{"formula": "monoclinic Ti₄Cr₂Ra₂O₁₃", "sg": "C2/m", "xc": "r²SCAN+U", "electric field gradient (EFG) V_zz at radium nuclei [×10²¹ V/m²]": 29.9, "EFG asymmetry parameter η at the Ra site": 0.33, "electric field gradient (EFG) V_zz at chromium nuclei [×10²¹ V/m²]": 1.21, "EFG asymmetry parameter η at the Cr site": 0.57, "abs(C_Q) for Cr [MHz]": 4.41, "highest pure quadrupole resonance frequency of chromium [MHz]": 2.32}
{"formula": "half-Heusler TiCoSb", "sg": "F-43m", "xc": "vdW-DF-cx", "local spin moment on Ti [Bohr magnetons]": 0.00, "local spin moment on Co [Bohr magnetons]": 0.00}
{"formula": "Mg4LaSi3", "sg": "P4/mmm", "xc": "PBEsol", "incompressibility [GPa]": 64}
{"formula": "amorphous Si–C (57 at.% Si and 43 at.% C, 2.589 g/cc)", "xc": "r²SCAN+rVV10", "remark": "a learned potential made the glass", "calculated pressure [GPa]": -8.7}
{"formula": "tetragonal Mo5Si3", "sg": "I4/mcm", "xc": "PBEsol", "incompressibility [GPa]": 249, "lab value": "bulk modulus 242 GPa (single crystal, average of single-crystal elastic constants)"}
{"formula": "trigonal ZnB₂C₈N₈", "sg": "P3̄m1", "xc": "r²SCAN+rVV10", "one-dimensional r.m.s. amplitude of vibration of zinc atoms at 298 K [Å]": 0.136, "one-dimensional r.m.s. amplitude of vibration of boron atoms at 298 K [Å]": 0.132, "one-dimensional r.m.s. amplitude of vibration of carbon atoms at 298 K [Å]": 0.148, "one-dimensional r.m.s. amplitude of vibration of nitrogen atoms at 298 K [Å]": 0.181}
{"formula": "trigonal InYTeO₆", "sg": "P3̄1c", "case": "conduction electrons", "xc": "HSE06+SOC", "600 K Seebeck coefficient when doped to 1e+18 carriers per cubic centimeter [μV/K]": -468, "600 K Seebeck coefficient when doped to 1e+19 carriers per cubic centimeter [μV/K]": -274, "600 K Seebeck coefficient when doped to 1e+20 carriers per cubic centimeter [μV/K]": -107}
{"formula": "orthorhombic Fe₂Rb₃S₄", "sg": "Pnma", "case": "at 300 K", "xc": "r²SCAN+rVV10", "phonon thermal conductivity in the a direction inside one 100 nm grain [W/mK]": 0.63, "lattice thermal conductivity along the b axis within a single 100 nm grain [W/mK]": 0.84, "κ_L ∥ c (within one 100 nm grain) [W/mK]": 0.61}
{"formula": "tetragonal MgP₂", "sg": "P4₃2₁2", "case": "at 300 K", "xc": "r2SCAN", "κ_lat [W/mK]": 11, "monoisotopic lattice thermal conductivity [W/mK]": 11, "phonon thermal conductivity for a grain size of 100 nm [W/mK]": 4.9, "lattice thermal diffusivity (D_lat) [mm²/s]": 7.1, "heat capacity at constant volume (C_v) [MJ/(m³ K)]": 1.53, "specific-heat-weighted anharmonic phonon linewidth in percent of frequency": 0.91}
{"formula": "monoclinic ZrTe₃", "sg": "P2₁/m", "xc": "r²SCAN+rVV10", "phonon contribution to the Helmholtz free energy (T = 50 K) [meV/atom]": 21, "phonon contribution to the Helmholtz free energy (T = 100 K) [meV/atom]": 14, "phonon contribution to the Helmholtz free energy (T = 200 K) [meV/atom]": -12, "phonon contribution to the Helmholtz free energy (T = 298 K) [meV/atom]": -51, "phonon contribution to the Helmholtz free energy (T = 600 K) [meV/atom]": -212, "phonon contribution to the Helmholtz free energy (T = 1000 K) [meV/atom]": -487}
{"formula": "cubic ordered In₀.₅Ga₀.₅F₃", "sg": "Fm3̄m", "xc": "r2SCAN", "average volume per atom [Å³/atom]": 15.4}
{"formula": "Pt₃TeS₅", "case": "neutral sulfur vacancy (site 3 of 5) in a sheet, 27-atom cell", "xc": "HSE06", "thickness between the outermost atoms [Å]": 2.871, "mean radial shift ⟨Δr⟩ of the defect's first neighbours (negative if inward) [Å]": -0.036, "largest host-atom relaxation distance [Å]": 0.117}
{"formula": "tetragonal Zn₃La₄O₄TeSe₂S₂", "sg": "I4̄m2", "xc": "HSEsol", "computed minimum direct band gap [eV]": 2.15, "density ρ [g/cm^3]": 5.89}
{"formula": "monoclinic Ga₂Al₂In₃SbAs₆", "sg": "Cm", "xc": "r2SCAN", "average bond length from Ga to its 4 closest atoms [Å]": 2.510, "average bond length from Al to its 4 closest atoms [Å]": 2.485}
{"formula": "Cr(110)/single-layer α-In₂Se₃ (tetrahedral In down) junction", "xc": "r²SCAN+rVV10 with HSE06 band edges", "remark": "the sheet didn't stay whole; this method failed a lab check: a barrier's change between two contacts, against spectra", "electron injection barrier [eV]": 0.651, "hole injection barrier [eV]": 0.886}
{"formula": "rhombohedral LaB₂C", "sg": "R3̄m", "xc": "r2SCAN", "average volume per atom [Å³/atom]": 13.0}
{"formula": "tetragonal In₂CdGeN₄", "sg": "I4̄2m", "xc": "r2SCAN", "formation energy from the elements [eV atom⁻¹]": -0.08}
{"formula": "Bi2SbAsS6Se2", "sg": "P1", "case": "on the lattice of In2SbAsS6Se2", "xc": "HSE06", "CBM effective mass [mₑ]": 1.16}
{"formula": "monoclinic BaPdP₂O₈", "sg": "C2/m", "case": "at 300 K", "xc": "r2SCAN", "median heat-carrier speed in the most thermally conductive direction [km s⁻¹]": 2.4}
{"formula": "tetragonal ordered Sr₄.₅Ca₀.₅Si₃", "sg": "I4/m", "xc": "r2SCAN", "average volume per atom [Å³/atom]": 31.9}
{"formula": "cubic WBiBaNaO₆", "sg": "F4̄3m", "xc": "WC", "remark": "doubtful: it includes the strain energy of another functional's geometry", "formation energy from the elements [eV atom⁻¹]": -2.13}
{"formula": "CeSc3(BO3)4", "sg": "R32", "xc": "r²SCAN+U", "remark": "without LO-TO splitting", "maximum zone-center phonon frequency (no LO-TO splitting) [1/cm]": 1289}
{"formula": "tetragonal InAu₃Sb₂", "sg": "I4/mmm", "xc": "r2SCAN", "N(E_F) [per eV per atom]": 0.38}
{"formula": "hexagonal Ga₃Sr₂Si", "sg": "P6̄m2", "xc": "r2SCAN", "number of 4s electrons per gallium atom in filled states": 1.1, "centre of gravity of the occupied Ga 4s states with respect to the Fermi energy [eV]": -6.95, "number of 4p electrons per gallium atom in filled states": 2.6, "centre of gravity of the occupied Ga 4p states with respect to the Fermi energy [eV]": -2.56, "number of 3p electrons per silicon atom in filled states": 3.3, "centre of gravity of the occupied Si 3p states with respect to the Fermi energy [eV]": -3.10}
{"formula": "orthorhombic Al₂Ag₂CuCa", "sg": "Cmmm", "xc": "r2SCAN", "electric field gradient (EFG) V_zz at calcium nuclei [×10²¹ V/m²]": -1.02, "EFG asymmetry parameter η at the Ca site": 0.86, "abs(C_Q) for Ca [MHz]": 1.00, "highest pure quadrupole resonance frequency of calcium [MHz]": 0.198, "electric field gradient (EFG) V_zz at copper nuclei [×10²¹ V/m²]": 0.33, "EFG asymmetry parameter η at the Cu site": 0.84}
{"formula": "RhSi", "sg": "P21/c", "xc": "HSE06", "computed electronic band gap [eV]": 0.00}
{"formula": "trigonal PuMnCsI₆", "sg": "P312", "xc": "r²SCAN+U+rVV10", "formation energy from the elements [eV atom⁻¹]": -1.27}
{"formula": "tetragonal Zr₅Si₃", "sg": "I4/mcm", "xc": "r2SCAN", "ratio of absorption cross-section to particle volume for a small sphere suspended in water at wavelengths of 400 to 700 nm [μm²/μm³]": 13, "ratio of absorption cross-section to particle volume for a small sphere suspended in water at wavelengths of 700 to 1350 nm [μm²/μm³]": 6.5}
{"formula": "orthorhombic Ca₃P₄", "sg": "Fdd2", "case": "p-type transport", "xc": "HSE06+SOC", "300 K Seebeck coefficient when doped to 1e+18 carriers per cubic centimeter [μV/K]": 659, "300 K Seebeck coefficient when doped to 1e+19 carriers per cubic centimeter [μV/K]": 461, "300 K Seebeck coefficient when doped to 1e+20 carriers per cubic centimeter [μV/K]": 265, "300 K Seebeck coefficient when doped to 1e+21 carriers per cubic centimeter [μV/K]": 79}
{"formula": "orthorhombic ZrWSe₄", "sg": "Cmm2", "xc": "r²SCAN+rVV10", "average volume per atom [Å³/atom]": 23.2}
{"formula": "rhombohedral Nb₂Sr₃O₈", "sg": "R3̄m", "xc": "a calculation of effective masses (r²SCAN on HSE06's structure, without spin-orbit coupling)", "abs(E_c↑ − E_c↓) [eV]": 0.00, "energy separation to the next conduction band at the CBM [eV]": 0.60, "minimum VB1–VB2 splitting over states near the VBM [eV]": 0.00, "m_h* along the lightest direction [mₑ]": 2.58, "maximum eigenvalue of the hole effective-mass tensor [mₑ]": 4.39, "energy separation between the VBM and the opposite-spin valence band edge [eV]": 0.00}
{"formula": "cubic MnGe", "sg": "P2₁3", "case": "+2% biaxial strain in the (111) plane", "xc": "r2SCAN", "density of states within about 0.2 eV of the Fermi energy [states/eV per atom]": 0.554, "DOS spin polarization near E_F [%]": -12.51, "maximum atom-resolved spin moment [Bohr magnetons]": 3.007, "lab value": "unstrained MnGe (B20 cubic, P213): ordered moment 1.83 μB (for Mn, 10 K, neutron powder diffraction)"}